Ti4InN (Cmcm, No. 63) was studied in DFT-r2SCAN, where its energy above the convex hull equals 66 meV/atom, its atomisation energy per atom equals 5.12 eV per atom, its DOS at EF equals 0.60 per eV per atom, its γ_bare equals 8.46 mJ/(mol K²) and its ρ equals 5.81 g/cm^3.
Cu5Zn4 (I4/mmm, No. 139) was studied in DFT-r2SCAN, where its energy above the convex hull equals 22 meV/atom, its atomisation energy per atom equals 2.90 eV per atom, its DOS at EF equals 0.27 per eV per atom, its γ_bare equals 5.67 mJ/(mol K²) and its ρ equals 8.63 g/cm^3.
Within DFT-r2SCAN, PdCu4Zn15 (P4/mmm, No. 123) is found to have an energy above the convex hull of 41 meV/atom, an atomisation energy per atom of 2.20 eV per atom, a DOS at EF of 0.20 per eV per atom, a γ_bare of 9.4 mJ/(mol K²) and a ρ of 8.41 g/cm^3.
Within DFT-r2SCAN, La2Mg3Pd2Al (Cm, No. 8) is found to have an energy above the convex hull of 3 meV/atom, an atomisation energy per atom of 3.70 eV per atom, a DOS at EF of 0.47 per eV per atom, a γ_bare of 8.80 mJ/(mol K²) and a ρ of 5.35 g/cm^3.
Rh2VSi (I4/mmm, No. 139) was studied in DFT-r2SCAN, where its energy above the convex hull equals 32 meV/atom, its atomisation energy per atom equals 5.74 eV per atom, its DOS at EF equals 0.61 per eV per atom, its γ_bare equals 5.80 mJ/(mol K²) and its ρ equals 9.02 g/cm^3.
CaY2Cu6 (P6/mmm) was studied in DFT-r2SCAN, where its energy above the convex hull equals 31 meV/atom, its atomisation energy per atom equals 3.92 eV per atom, its DOS at EF equals 0.55 per eV per atom, its γ_bare equals 11.61 mJ/(mol K²) and its ρ equals 5.97 g/cm^3.
Within DFT-r2SCAN, In5Sn4Bi2 (C2/m, No. 12) is found to have an energy above the convex hull of 122 meV/atom, an atomisation energy per atom of 2.60 eV per atom, a DOS at EF of 0.45 per eV per atom, a γ_bare of 11.8 mJ/(mol K²), a ρ of 7.80 g/cm^3 and an E_form (SOC) of 0.091 eV per atom.
Ba6AgAu3 (P21/m, No. 11) was studied in DFT-r2SCAN, where its energy above the convex hull equals 24 meV/atom, its atomisation energy per atom equals 3.06 eV per atom, its DOS at EF equals 0.64 per eV per atom, its γ_bare equals 15.1 mJ/(mol K²), its ρ equals 5.96 g/cm^3 and its E_form (SOC) equals -0.525 eV per atom.
Within DFT-r2SCAN, CrFeSi2 (P21, No. 4) is found to have an energy above the convex hull of 47 meV/atom, an atomisation energy per atom of 4.58 eV per atom, a DOS at EF of 0.23 per eV per atom, a γ_bare of 2.20 mJ/(mol K²) and a ρ of 5.87 g/cm^3.
Within DFT-r2SCAN, Ca4In5 (P63/mmc) is found to have an energy above the convex hull of 143 meV/atom, an atomisation energy per atom of 2.70 eV per atom, a DOS at EF of 0.50 per eV per atom, a γ_bare of 10.53 mJ/(mol K²) and a ρ of 4.52 g/cm^3.
Ta3MoGa2C2 (P3m1, No. 156) was studied in DFT-r2SCAN, where its energy above the convex hull equals 63 meV/atom, its atomisation energy per atom equals 6.76 eV per atom, its DOS at EF equals 0.39 per eV per atom, its γ_bare equals 7.28 mJ/(mol K²), its ρ equals 11.94 g/cm^3 and its E_form (SOC) equals -0.464 eV per atom.
Ag2Cu2AsO6 (C2/m) was studied in r2SCAN+U, where its energy above the convex hull equals 59 meV/atom, its DOS at EF equals 0.41 per eV per atom, its γ_bare equals 10.6 mJ/(mol K²) and its ρ equals 6.44 g/cm^3.
Within DFT-r2SCAN, SrNiSi2 (Cmcm) is found to have an energy above the convex hull of 53 meV/atom, an atomisation energy per atom of 4.47 eV per atom, a DOS at EF of 0.45 per eV per atom, a γ_bare of 4.24 mJ/(mol K²) and a ρ of 4.61 g/cm^3.
Y2Cu5Zn5 (Pmmm, No. 47) was studied in DFT-r2SCAN, where its energy above the convex hull equals 0.0 meV/atom, its atomisation energy per atom equals 3.24 eV per atom, its DOS at EF equals 0.50 per eV per atom, its γ_bare equals 14.3 mJ/(mol K²) and its ρ equals 7.36 g/cm^3.
Sb2Se (C2/m, No. 12) was studied in r2SCAN+rVV10, where its energy above the convex hull equals 75 meV/atom, its atomisation energy per atom equals 2.85 eV per atom, its DOS at EF equals 0.32 per eV per atom, its γ_bare equals 2.25 mJ/(mol K²), its ρ equals 6.52 g/cm^3 and its E_form (SOC) equals -0.081 eV per atom.
Within DFT-r2SCAN, YPd2Au8 (C2/m, No. 12) is found to have an energy above the convex hull of 29 meV/atom, an atomisation energy per atom of 3.93 eV per atom, a DOS at EF of 0.37 per eV per atom, a γ_bare of 9.6 mJ/(mol K²), a ρ of 15.94 g/cm^3 and an E_form (SOC) of -0.323 eV per atom.
Sr6IrZn (C2/m, No. 12) was studied in r2SCAN+rVV10, where its energy above the convex hull equals 71 meV/atom, its atomisation energy per atom equals 2.71 eV per atom, its DOS at EF equals 0.70 per eV per atom, its γ_bare equals 13.28 mJ/(mol K²), its ρ equals 3.69 g/cm^3 and its E_form (SOC) equals -0.072 eV per atom.
Within DFT-r2SCAN, GdIrGe2 (Immm) is found to have an energy above the convex hull of 0.0 meV/atom, an atomisation energy per atom of 5.57 eV per atom, a DOS at EF of 0.30 per eV per atom, a γ_bare of 2.84 mJ/(mol K²), a ρ of 10.71 g/cm^3 and an E_form (SOC) of -0.844 eV per atom.
Within DFT-r2SCAN, Ca3Ni3Ga8 (Immm, No. 71) is found to have an energy above the convex hull of 66 meV/atom, an atomisation energy per atom of 3.54 eV per atom, a DOS at EF of 0.35 per eV per atom, a γ_bare of 11.6 mJ/(mol K²) and a ρ of 5.80 g/cm^3.
FePt3 (I4/mmm) was studied in DFT-r2SCAN, where its energy above the convex hull equals 47 meV/atom, its atomisation energy per atom equals 5.68 eV per atom, its DOS at EF equals 0.78 per eV per atom, its γ_bare equals 7.36 mJ/(mol K²), its ρ equals 18.09 g/cm^3 and its E_form (SOC) equals -0.237 eV per atom. As measured, FePt3 (Pm-3m) has a formation enthalpy of -82.78 kJ/mol (high-temperature direct synthesis calorimetry). As measured, FePt3 (isoferroplatinum, Pm-3m) has a density of 18.41 g/cm³ (calculated from X-ray cell).
Within DFT-r2SCAN, TiTaRh6 (P4/mmm, No. 123) is found to have an energy above the convex hull of 0.0 meV/atom, an atomisation energy per atom of 6.33 eV per atom, a DOS at EF of 0.56 per eV per atom, a γ_bare of 10.56 mJ/(mol K²), a ρ of 12.38 g/cm^3 and an E_form (SOC) of -0.664 eV per atom.
Ba2Pd3ZnSb4 (P-4m2, No. 115) was studied in r2SCAN+rVV10, where its energy above the convex hull equals 32 meV/atom, its atomisation energy per atom equals 3.89 eV per atom, its DOS at EF equals 0.35 per eV per atom, its γ_bare equals 8.2 mJ/(mol K²), its ρ equals 7.80 g/cm^3 and its E_form (SOC) equals -0.817 eV per atom.
Within DFT-r2SCAN, Ni9In2Sb (P4/mmm, No. 123) is found to have an energy above the convex hull of 50 meV/atom, an atomisation energy per atom of 4.17 eV per atom, a DOS at EF of 0.57 per eV per atom, a γ_bare of 16.1 mJ/(mol K²), a ρ of 9.67 g/cm^3 and an E_form (SOC) of -0.073 eV per atom.
NbIrGa (P-6m2, No. 187) was studied in DFT-r2SCAN, where its energy above the convex hull equals 16 meV/atom, its atomisation energy per atom equals 6.08 eV per atom, its DOS at EF equals 0.37 per eV per atom, its γ_bare equals 2.61 mJ/(mol K²), its ρ equals 12.74 g/cm^3 and its E_form (SOC) equals -0.617 eV per atom.
SrCa2YbSb2O (I4mm, No. 107) was studied in r2SCAN+rVV10, where its energy above the convex hull equals 26 meV/atom, its atomisation energy per atom equals 4.31 eV per atom, its DOS at EF equals 0.10 per eV per atom, its γ_bare equals 1.68 mJ/(mol K²), its ρ equals 5.44 g/cm^3 and its E_form (SOC) equals -1.861 eV per atom.
Within DFT-r2SCAN, GdNi4P2 (P42/mnm, No. 136) is found to have an energy above the convex hull of 17 meV/atom, an atomisation energy per atom of 5.03 eV per atom, a DOS at EF of 0.73 per eV per atom, a γ_bare of 12.11 mJ/(mol K²) and a ρ of 8.37 g/cm^3.
In3S4 (R-3m, No. 166) was studied in r2SCAN+rVV10, where its energy above the convex hull equals 44 meV/atom, its atomisation energy per atom equals 3.60 eV per atom, its DOS at EF equals 0.13 per eV per atom, its γ_bare equals 2.24 mJ/(mol K²) and its ρ equals 5.05 g/cm^3.
LaCo3Zn2 (P6/mmm, No. 191) was studied in DFT-r2SCAN, where its energy above the convex hull equals 99 meV/atom, its atomisation energy per atom equals 3.61 eV per atom, its DOS at EF equals 0.41 per eV per atom, its γ_bare equals 5.88 mJ/(mol K²) and its ρ equals 7.87 g/cm^3.
Within DFT-r2SCAN, Ce4C4Br3 (P-1, No. 2) is found to have an energy above the convex hull of 12 meV/atom, an atomisation energy per atom of 5.73 eV per atom, a DOS at EF of 0.28 per eV per atom, a γ_bare of 7.3 mJ/(mol K²) and a ρ of 5.51 g/cm^3.
Within DFT-r2SCAN, ScIn2Al (P4/mmm, No. 123) is found to have an energy above the convex hull of 57 meV/atom, an atomisation energy per atom of 3.47 eV per atom, a DOS at EF of 0.43 per eV per atom, a γ_bare of 4.04 mJ/(mol K²) and a ρ of 6.06 g/cm^3.
La5Ir2Sn2 (Cmce, No. 64) was studied in DFT-r2SCAN, where its energy above the convex hull equals 107 meV/atom, its atomisation energy per atom equals 5.25 eV per atom, its DOS at EF equals 0.76 per eV per atom, its γ_bare equals 16.11 mJ/(mol K²), its ρ equals 8.15 g/cm^3 and its E_form (SOC) equals -0.748 eV per atom.
Within r2SCAN+U+rVV10, Rb3Cu2VCl9 (P-3m1) is found to have an energy above the convex hull of 6 meV/atom, a DOS at EF of 0.16 per eV per atom, a γ_bare of 5.9 mJ/(mol K²) and a ρ of 3.57 g/cm^3.